When Be3ZnTe4 (space group P-43m) is calculated with PBEsol, the shear modulus (VRH average) is 34.99 GPa, the Hill-averaged Young's modulus is 87.36 GPa, the highest phonon frequency at q = 0 for the cell used in the calculation is 501.4 1/cm, the ΔH_mix relative to ZnTe (F4̄3m) and BeTe (F4̄3m) is 16.53 meV atom⁻¹, the νH is 0.248 and the polycrystalline longitudinal sound velocity is 4.432 km s⁻¹. We ran r²SCAN on palladium hydride (space group Fm3̄m) and found that its net magnetization is 0.00 μ_B/atom. We ran r²SCAN on cubic lutetium oxide and found that its net magnetization is 0.00 μ_B/atom. When MgZnO2 (alloy, P63mc) is measured, the band gap is 4.5 eV (film). We ran PBEsol+D3 on MgZnO₂ (space group P3m1) (+3% uniaxial strain parallel to [0001]) and found that its computed electronic band gap is 1.80 eV.